Calculated properties

monoclinic LaPd2F8 (space group C2/m, no. 12)
functional: r2SCAN
theoretical least direct gap: 1.16 eV

MnTe (space group P4/nmm)
functional: HSE06
theoretical least direct gap: 2.41 eV
theoretical band gap with spin-orbit coupling: 1.99 eV
measured: MnTe (NiAs type, P63/mmc): smallest direct gap 1.3 eV (approximate); MnTe (P63/mmc): band gap 1.27 eV

monoclinic NaCrPuO6 (space group P2_1/c, no. 14)
functional: HSE06
theoretical least direct gap: 2.99 eV

kyanite (Al2SiO5)
functional: HSE06
theoretical least direct gap: 7.82 eV
theoretical band gap with spin-orbit coupling: 7.70 eV
measured: band gap 9.4 eV (kyanite, 300 K, normal-incidence specular reflectance)